Calculated properties

formula & space group & system & expt. & theory & remark & result \\
\hline
AgI2Br & P21/c & - & - & r²SCAN+rVV10 & - & atomisation energy per atom 2.06 eV atom⁻¹; mass density 5.48 g/cm³; DFT+SOC formation energy -0.169 eV atom⁻¹ \\
AlB2-type MnB2 (0001) & P6/mmm & terminated by a half layer of Mn, with 2 B beneath & MnB2 (P6/mmm): work function = 4.14 eV (thermionic constant term, thermionic emission) & DFT-r2SCAN & - & work function 3.6 eV \\
BiCr2IrO8 & Cmmm & - & - & r²SCAN+U & - & compression modulus 211 GPa \\
Ca2Au3Ga & R-3m & - & - & r²SCAN+rVV10 & - & volume per atom 20 A^3/atom \\
Na2YGaS4 & I-4 & - & - & r²SCAN+D3(BJ) & doubtful: it relaxed to a cell whose proportions differ from the given one's by over 8% & frequency of the lowest Γ-point optical mode (negative values denote imaginary frequencies) 89.64 1/cm; mean clamped-ion dielectric constant 4.141; directionally averaged long-wavelength refractive index 2.035; optical anisotropy Δn (n_e − n_o) -0.052 \\
CuMnPtO6 & C2/c & - & - & r²SCAN+U & - & mean atoms-in-molecules (AIM) charge on Cu 1.37 e; mean atoms-in-molecules (AIM) charge on Mn 2.02 e; mean atoms-in-molecules (AIM) charge on Pt 1.87 e; mean atoms-in-molecules (AIM) charge on O -0.88 e \\
chalcopyrite AgAlSe2 & I-42d & +0.5% uniaxial strain along [001] & unstrained AgAlSe2 (I-42d): volume = 23.83 Å³/atom (diffraction) & DFT-HSE06 & - & volume per atom 25 A^3/atom \\
MnRuPtAl & F-43m & - & - & r²SCAN + SOC & - & orbital magnetic moment of ruthenium with spins along [1 −1 1] -0.025 μB; orbital magnetic moment of ruthenium with spins along [110] -0.019 μB \\
Ni3CuGe2 & Imma & - & - & DFT-r2SCAN & - & ε_2^inter(0.5 eV) 76; ε_2^inter(0.75 eV) 29; ε_2^inter(1 eV) 19; ε_2^inter(1.25 eV) 18; ε_2^inter(1.5 eV) 18; ε_2^inter(2 eV) 16 \\
TlDySe2 & R-3m & dysprosium on the thallium site, growth conditions giving the lowest defect formation energy & - & r²SCAN+rVV10 with HSE06 band edges & further charges may be stable & formation energy with the Fermi level at midgap 1.64 eV \\
TiRhAl & P63/mmc & - & - & DFT-r2SCAN & - & mass density 6.70 g/cm³ \\
YbRu2P2 & I4/mmm & - & - & DFT-r2SCAN & - & avg. Bader vol. (Yb) 14.6 Å^3; avg. Bader vol. (Ru) 16.1 Å^3; avg. Bader vol. (P) 15.5 Å^3 \\
Li6Co2OF11 & P1 & - & - & DFT-HSE06 & - & largest sphere-integrated Co moment magnitude 3.15 μB; largest sphere-integrated O moment magnitude 0.24 μB; largest sphere-integrated F moment magnitude 0.14 μB \\
Li3ScCd4 & P4/mmm & - & - & DFT-r2SCAN & - & mean atoms-in-molecules (AIM) charge on Li 0.85 e; mean atoms-in-molecules (AIM) charge on Sc 1.34 e; mean atoms-in-molecules (AIM) charge on Cd -0.97 e \\
La2Pd6B & P-3m1 & - & - & DFT-r2SCAN & - & per-atom electron population of the occupied La(5d) states 2.1; occupied La 5d band center relative to the Fermi level -3.12 eV; per-atom electron population of the occupied La(4f) states 0.2; occupied La 4f band center relative to the Fermi level -2.92 eV; per-atom electron population of the occupied Pd(4d) states 9.2; occupied Pd 4d band center relative to the Fermi level -3.52 eV \\
C11H8AgN3O3S & P-1 & - & - & r²SCAN+rVV10 & - & m_h* (∥ b) 26 m0 \\